crystal & symmetry & system & functional & remark & result & experiment \\
\hline
Ag2MgSiTe4 & I-42m & Mg monovacancy, in the growth that favours it most & r²SCAN+rVV10 with HSE06 band edges & further charges may be stable & formation energy at the VBM for charge state +2 1.88 eV; formation energy at the VBM for charge state 0 1.34 eV; formation energy at the VBM for charge state -1 1.44 eV; formation energy at the VBM for charge state -2 1.87 eV & - \\
CuMgF4 & Cmmm & - & r²SCAN+U & - & highest magnetic moment on any atom 0.83 μ_B; magnetic polarization J 0.00 T; lowest energy among non-FM spin configurations, referenced to FM -2 meV per magnetic atom & - \\
TaN(10-11) [P-62m] contact to cubic BeSe(110) & - & - & r²SCAN+rVV10 with HSE06 band edges & this method failed a lab check: a barrier's change between two metals on one substrate & n-type Schottky barrier 1.22 eV; p-type Schottky barrier 2.12 eV & - \\
GdTlSe2 & R-3m & - & MACE-MPA-0 (machine-learned potential) & - & modulus of rigidity (Hill average) 21.14 GPa; modulus of elasticity (Hill average) 52.67 GPa; elastic stiffness c11 65.55 GPa; elastic stiffness c12 15.38 GPa; elastic stiffness c13 21.43 GPa; elastic stiffness c33 63.42 GPa & - \\
TiV2C3 & C2/m & (1 3 1) surface plane & the study of adsorption in HSE06 (starting from r²SCAN's structures) & - & ΔE_H* (HSE06) -0.03 eV; ΔE_N* (HSE06) 0.09 eV; E_ads(H) − E_ads(N) (HSE06) -0.129 eV & - \\
TaNbMoCr & F-43m & (1 1 0) surface plane, 4.4 Å film & DFT (r2SCAN) & - & workfunction 4.49 eV & - \\
Mg2YSi2 & P4/mmm & - & DFT (r2SCAN) & - & DOS within ~0.4 eV of EF 0.295 states/eV per atom & - \\
indium monosulfide (InS) & P-6m2 & - & hybrid DFT (HSE06) & - & calculated band gap Eg 1.66 eV & InS (Pnnm): band gap = 1.9 eV (single crystal, 300 K, optical measurements) \\
cubic antiperovskite Ca3GeO & - & interstitial Ca (Ca_i) diffusion, ion charge: 2, path: the easiest & r²SCAN on a learned potential's paths & - & migration energy ΔEm 0.26 eV & - \\
Mg2CdZn2Se5 & I-4m2 & +3.6% uniaxial strain along [100], other dimensions held & hybrid DFT (HSE06) & - & calculated band gap Eg 2.34 eV & - \\
Cd4SeS3 & Pmn2_1 & F-for-Se substitution, in the growth that favours it most & r²SCAN+rVV10 with HSE06 band edges & - & formation energy at the VBM for charge state +1 -0.45 eV; formation energy at the VBM for charge state -1 3.38 eV & - \\
AlMoO3 & P2_1/m & at 600 K & r²SCAN+U & - & a-axis phonon thermal conductivity κph 12 W/mK; lattice thermal conductivity along the b axis 20 W/mK; κL along c 7.6 W/mK & - \\